Calculated properties

Hf6C4P in Cmcm | r2SCAN meta-GGA | unscreened Drude plasma frequency ħω_p 2.74 eV | minimum unscreened plasma energy over polarizations 1.65 eV | energy of the lowest plasmon mode 20.28 eV | solar absorptance of an opaque sample 51 % | daylight transmission at 10 nm thickness 31 % | energy width ΔE of the hyperbolic window 0.00 eV
rhodium zinc germanide RhZn2Ge in P6_3/mmc | r2SCAN meta-GGA | unscreened Drude plasma frequency ħω_p 5.64 eV | minimum unscreened plasma energy over polarizations 2.49 eV | energy of the lowest plasmon mode 16.51 eV | solar absorptance of an opaque sample 45 % | daylight transmission at 10 nm thickness 24 % | energy width ΔE of the hyperbolic window 0.29 eV
Y4MgRh2Cu in P4/mmm | r2SCAN meta-GGA | unscreened Drude plasma frequency ħω_p 4.50 eV | minimum unscreened plasma energy over polarizations 4.45 eV | energy of the lowest plasmon mode 11.71 eV | solar absorptance of an opaque sample 44 % | daylight transmission at 10 nm thickness 42 % | energy width ΔE of the hyperbolic window 0.00 eV
ruthenium gallium germanide Ru3Ga2Ge in Cmmm | r2SCAN meta-GGA | unscreened Drude plasma frequency ħω_p 6.65 eV | minimum unscreened plasma energy over polarizations 6.00 eV | energy of the lowest plasmon mode 1.72 eV | photon-energy span of the clear window above the plasmon 0.00 eV | solar absorptance of an opaque sample 40 % | daylight transmission at 10 nm thickness 36 %
HfAuZn11 in C2/m | r2SCAN meta-GGA | unscreened Drude plasma frequency ħω_p 5.23 eV | minimum unscreened plasma energy over polarizations 4.41 eV | energy of the lowest plasmon mode 12.80 eV | −ε1/ε2 at 633 nm 0.07 | solar absorptance of an opaque sample 35 % | daylight transmission at 10 nm thickness 17 %
Mg14AlSi in P-6m2 | r2SCAN meta-GGA | unscreened Drude plasma frequency ħω_p 5.26 eV | minimum unscreened plasma energy over polarizations 5.10 eV | energy of the lowest plasmon mode 11.76 eV | −ε1/ε2 at 633 nm 1.9 | solar absorptance of an opaque sample 14 % | daylight transmission at 10 nm thickness 18 %
yttrium iridium copper boride YIr2CuB in P4/mmm | r2SCAN meta-GGA | unscreened Drude plasma frequency ħω_p 3.85 eV | minimum unscreened plasma energy over polarizations 3.28 eV | energy of the lowest plasmon mode 14.45 eV | solar absorptance of an opaque sample 51 % | daylight transmission at 10 nm thickness 23 % | energy width ΔE of the hyperbolic window 0.00 eV
Sm-type metallic lithium | r2SCAN meta-GGA | unscreened Drude plasma frequency ħω_p 6.75 eV | minimum unscreened plasma energy over polarizations 6.68 eV | energy of the lowest plasmon mode 7.34 eV | threshold photon energy ħω_ib for interband absorption 0.63 eV | −ε1/ε2 at 633 nm 7.8 | solar absorptance of an opaque sample 7 % [measured: Li (Im-3m): plasma energy 6.4 eV (Drude fit to optical data)]
scandium rhodium telluride Sc6RhTe2 in P-62m | r2SCAN meta-GGA | unscreened Drude plasma frequency ħω_p 2.00 eV | minimum unscreened plasma energy over polarizations 1.48 eV | energy of the lowest plasmon mode 15.18 eV | −ε1/ε2 at 633 nm 0.18 | solar absorptance of an opaque sample 48 % | daylight transmission at 10 nm thickness 39 %
intermetallic Sr3Pd7Zn2 in R-3m | r2SCAN meta-GGA | unscreened Drude plasma frequency ħω_p 3.16 eV | energy of the lowest plasmon mode 7.52 eV | −ε1/ε2 at 633 nm 0.18 | solar absorptance of an opaque sample 43 % | daylight transmission at 10 nm thickness 26 % | energy width ΔE of the hyperbolic window 0.00 eV
intermetallic Ba2RhIr in R3m | r2SCAN+rVV10 | unscreened Drude plasma frequency ħω_p 2.63 eV | minimum unscreened plasma energy over polarizations 1.42 eV | energy of the lowest plasmon mode 7.34 eV | solar absorptance of an opaque sample 55 % | daylight transmission at 10 nm thickness 33 % | energy width ΔE of the hyperbolic window 0.00 eV
tantalum zinc aluminum carbide Ta4ZnAlC2 in P-6m2 | r2SCAN meta-GGA | unscreened Drude plasma frequency ħω_p 3.78 eV | minimum unscreened plasma energy over polarizations 2.75 eV | energy of the lowest plasmon mode 19.62 eV | −ε1/ε2 at 633 nm 0.10 | solar absorptance of an opaque sample 46 % | daylight transmission at 10 nm thickness 32 %